Simulation summary

We ran DFT-LDA on pyrite-type MgSe2 and found that its lowest optical phonon at the zone centre (negative if imaginary) is 71.48 cm⁻¹, its mean linear thermal expansion coefficient at 300 K is 11.59 10⁻⁶/K, its mean Grüneisen parameter at 300 K is 1.148, its heat capacity at constant pressure at 300 K is 70.74 J/(mol K) and its entropy at 298.15 K is 100.32 J/(mol K).

We ran GGA-PBEsol on AgInTe2 in R-3m and found that its lowest optical phonon at the zone centre (negative if imaginary) is 59.77 cm⁻¹, its mean linear thermal expansion coefficient at 300 K is 19.08 10⁻⁶/K, its mean Grüneisen parameter at 300 K is 2.247, its heat capacity at constant pressure at 300 K is 103.48 J/(mol K) and its entropy at 298.15 K is 196.08 J/(mol K). In the lab, AgInTe2 (I-42d) shows a linear thermal expansion coefficient of 5.5 10⁻⁶/K.

We ran PET-OMAD-S (machine-learned potential) on ordered Ba0.5Sr0.5AgP in P-3m1 and found that its lowest optical phonon at the zone centre (negative if imaginary) is 76.29 cm⁻¹, its mean linear thermal expansion coefficient at 300 K is 15.03 10⁻⁶/K, its thermal expansion coefficient across the c axis at 300 K is 17.95 10⁻⁶/K, its thermal expansion coefficient along the c axis at 300 K is 9.185 10⁻⁶/K, its mean Grüneisen parameter at 300 K is 1.471 and its heat capacity at constant pressure at 300 K is 72.99 J/(mol K).

We ran r²SCAN on CuGaSTe in I212121 and found that its lowest optical phonon at the zone centre (negative if imaginary) is 60.27 cm⁻¹, its mean linear thermal expansion coefficient at 300 K is 9.724 10⁻⁶/K, its mean Grüneisen parameter at 300 K is 1.136, its heat capacity at constant pressure at 300 K is 94.48 J/(mol K) and its entropy at 298.15 K is 142.20 J/(mol K).

We ran PET-OMAD-S (machine-learned potential) on BiSeO in I4/mmm and found that its lowest optical phonon at the zone centre (negative if imaginary) is 54.03 cm⁻¹, its mean linear thermal expansion coefficient at 300 K is 14.88 10⁻⁶/K, its thermal expansion coefficient across the c axis at 300 K is 14.98 10⁻⁶/K, its thermal expansion coefficient along the c axis at 300 K is 14.70 10⁻⁶/K, its mean Grüneisen parameter at 300 K is 1.699 and its heat capacity at constant pressure at 300 K is 70.44 J/(mol K).

When ordered InP0.5As0.5 in P21/m is calculated with GGA-PBEsol, the lowest optical phonon at the zone centre (negative if imaginary) is 39.56 cm⁻¹, the mean linear thermal expansion coefficient at 300 K is 6.265 10⁻⁶/K, the mean Grüneisen parameter at 300 K is 0.720, the heat capacity at constant pressure at 300 K is 46.62 J/(mol K) and the entropy at 298.15 K is 71.78 J/(mol K).

We ran GGA-PBEsol on Ga2AlPAs2 in Imm2 and found that its lowest optical phonon at the zone centre (negative if imaginary) is 70.57 cm⁻¹, its mean linear thermal expansion coefficient at 300 K is 4.428 10⁻⁶/K, its mean Grüneisen parameter at 300 K is 0.587, its heat capacity at constant pressure at 300 K is 134.76 J/(mol K) and its entropy at 298.15 K is 176.28 J/(mol K).

When MgCdSeTe in I212121 is calculated with r²SCAN, the lowest optical phonon at the zone centre (negative if imaginary) is 47.46 cm⁻¹, the mean linear thermal expansion coefficient at 300 K is 4.995 10⁻⁶/K, the mean Grüneisen parameter at 300 K is 0.520, the heat capacity at constant pressure at 300 K is 95.12 J/(mol K) and the entropy at 298.15 K is 161.24 J/(mol K).

We ran GGA-PBEsol on FeAs2 in Pnnm (at 4 GPa) and found that its lowest optical phonon at the zone centre (negative if imaginary) is 130.9 cm⁻¹, its mean linear thermal expansion coefficient at 300 K is 6.726 10⁻⁶/K, its mean Grüneisen parameter at 300 K is 1.386, its heat capacity at constant pressure at 300 K is 67.29 J/(mol K) and its entropy at 298.15 K is 73.83 J/(mol K). Measurements on FeAs2 (Pnnm) at ambient pressure find a heat capacity of 17.8 cal/(mol K) (single crystal, 283 to 373 K, constant value given for the temperature range). Measurements on FeAs2 (loellingite, Pnnm) at ambient pressure find a standard entropy of 80.06 J/(mol K) (298 K).

When scandium arsenate (ScAsO4) in P21/c is calculated with PET-OMAD-S (machine-learned potential), the lowest optical phonon at the zone centre (negative if imaginary) is 114.3 cm⁻¹, the mean linear thermal expansion coefficient at 300 K is 5.335 10⁻⁶/K, the mean Grüneisen parameter at 300 K is 1.031, the heat capacity at constant pressure at 300 K is 109.50 J/(mol K) and the entropy at 298.15 K is 97.14 J/(mol K).

When ordered W0.375Mo0.625 in Im-3m is calculated with r²SCAN, the lowest optical phonon at the zone centre (negative if imaginary) is 125.8 cm⁻¹, the mean linear thermal expansion coefficient at 300 K is 4.696 10⁻⁶/K, the mean Grüneisen parameter at 300 K is 1.662, the heat capacity at constant pressure at 300 K is 23.74 J/(mol K) and the entropy at 298.15 K is 29.68 J/(mol K).

When β-silver(I) selenide (Ag2Se) is calculated with GGA-PBEsol, the lowest optical phonon at the zone centre (negative if imaginary) is 30.75 cm⁻¹, the mean linear thermal expansion coefficient at 300 K is 18.75 10⁻⁶/K, the mean Grüneisen parameter at 300 K is 1.800, the heat capacity at constant pressure at 300 K is 75.33 J/(mol K) and the entropy at 298.15 K is 142.80 J/(mol K). As measured, it has a linear thermal expansion coefficient of 35.4 10⁻⁶/K (α, orthorhombic, 298 K), a heat capacity of 82.74 J/(mol K) (single crystal, 295.3 K) and a standard entropy of 150 J/(mol K) (298.15 K, EMF of solid-state galvanic cells).

We ran PET-OMAD-S (machine-learned potential) on MgTaNi2 in P4/mmm and found that its lowest optical phonon at the zone centre (negative if imaginary) is 146.8 cm⁻¹, its mean linear thermal expansion coefficient at 300 K is 8.997 10⁻⁶/K, its mean Grüneisen parameter at 300 K is 1.039, its heat capacity at constant pressure at 300 K is 95.04 J/(mol K) and its entropy at 298.15 K is 134.12 J/(mol K).

We ran GGA-PBEsol on CSi7 in Amm2 and found that its lowest optical phonon at the zone centre (negative if imaginary) is 83.64 cm⁻¹, its mean linear thermal expansion coefficient at 300 K is 1.535 10⁻⁶/K, its mean Grüneisen parameter at 300 K is 0.252, its heat capacity at constant pressure at 300 K is 154.96 J/(mol K) and its entropy at 298.15 K is 148.64 J/(mol K).

We ran PET-OMAD-S (machine-learned potential) on BaYAgSe3 in Cmcm and found that its lowest optical phonon at the zone centre (negative if imaginary) is 42.04 cm⁻¹, its mean linear thermal expansion coefficient at 300 K is 15.87 10⁻⁶/K, its mean Grüneisen parameter at 300 K is 1.418, its heat capacity at constant pressure at 300 K is 148.32 J/(mol K) and its entropy at 298.15 K is 256.62 J/(mol K).

We ran GGA-PBEsol on SnPtSe4 in Imma and found that its lowest optical phonon at the zone centre (negative if imaginary) is 54.91 cm⁻¹, its mean linear thermal expansion coefficient at 300 K is 5.904 10⁻⁶/K, its mean Grüneisen parameter at 300 K is 0.404, its heat capacity at constant pressure at 300 K is 142.86 J/(mol K) and its entropy at 298.15 K is 218.76 J/(mol K).

When Nb2MoRu in P4/mmm is calculated with GGA-PBEsol, the lowest optical phonon at the zone centre (negative if imaginary) is 149.8 cm⁻¹, the mean linear thermal expansion coefficient at 300 K is 5.630 10⁻⁶/K, the thermal expansion coefficient across the c axis at 300 K is 5.150 10⁻⁶/K, the thermal expansion coefficient along the c axis at 300 K is 6.591 10⁻⁶/K, the mean Grüneisen parameter at 300 K is 1.692 and the heat capacity at constant pressure at 300 K is 95.32 J/(mol K).

We ran PET-OMAD-S (machine-learned potential) on Al2Se5 in I4/m and found that its lowest optical phonon at the zone centre (negative if imaginary) is 99.30 cm⁻¹, its mean linear thermal expansion coefficient at 300 K is 9.409 10⁻⁶/K, its thermal expansion coefficient across the c axis at 300 K is 8.057 10⁻⁶/K, its thermal expansion coefficient along the c axis at 300 K is 12.11 10⁻⁶/K, its mean Grüneisen parameter at 300 K is 0.418 and its heat capacity at constant pressure at 300 K is 161.91 J/(mol K).

We ran r²SCAN on MoAsP in C2/m and found that its lowest optical phonon at the zone centre (negative if imaginary) is 152.3 cm⁻¹, its mean linear thermal expansion coefficient at 300 K is 7.950 10⁻⁶/K, its mean Grüneisen parameter at 300 K is 1.610, its heat capacity at constant pressure at 300 K is 68.85 J/(mol K) and its entropy at 298.15 K is 77.31 J/(mol K).

When Pd2PtAl in P4/mmm is calculated with GGA-PBEsol, the lowest optical phonon at the zone centre (negative if imaginary) is 105.0 cm⁻¹, the mean linear thermal expansion coefficient at 300 K is 10.19 10⁻⁶/K, the mean Grüneisen parameter at 300 K is 2.325, the heat capacity at constant pressure at 300 K is 96.52 J/(mol K) and the entropy at 298.15 K is 135.24 J/(mol K).

When RuCuAl2 in Fm-3m is calculated with GGA-PBEsol, the lowest optical phonon at the zone centre (negative if imaginary) is 156.6 cm⁻¹, the mean linear thermal expansion coefficient at 300 K is 11.19 10⁻⁶/K, the mean Grüneisen parameter at 300 K is 2.029, the heat capacity at constant pressure at 300 K is 93.16 J/(mol K) and the entropy at 298.15 K is 113.32 J/(mol K).

When ordered In0.5Al0.5BN2 in Pm is calculated with PET-OMAD-S (machine-learned potential), the lowest optical phonon at the zone centre (negative if imaginary) is 146.8 cm⁻¹, the mean linear thermal expansion coefficient at 300 K is 4.690 10⁻⁶/K, the mean Grüneisen parameter at 300 K is 1.224, the heat capacity at constant pressure at 300 K is 58.04 J/(mol K) and the entropy at 298.15 K is 42.56 J/(mol K).

When In2Se5 in I4/m is calculated with PET-OMAD-S (machine-learned potential), the lowest optical phonon at the zone centre (negative if imaginary) is 52.11 cm⁻¹, the mean linear thermal expansion coefficient at 300 K is 10.87 10⁻⁶/K, the thermal expansion coefficient across the c axis at 300 K is -4.290 10⁻⁶/K, the thermal expansion coefficient along the c axis at 300 K is 41.19 10⁻⁶/K, the mean Grüneisen parameter at 300 K is 0.443 and the heat capacity at constant pressure at 300 K is 168.84 J/(mol K).

We ran GGA-PBEsol on MgSnP2 in I-42d and found that its lowest optical phonon at the zone centre (negative if imaginary) is 79.86 cm⁻¹, its mean linear thermal expansion coefficient at 300 K is 3.247 10⁻⁶/K, its mean Grüneisen parameter at 300 K is 0.398, its heat capacity at constant pressure at 300 K is 88.92 J/(mol K) and its entropy at 298.15 K is 115.72 J/(mol K).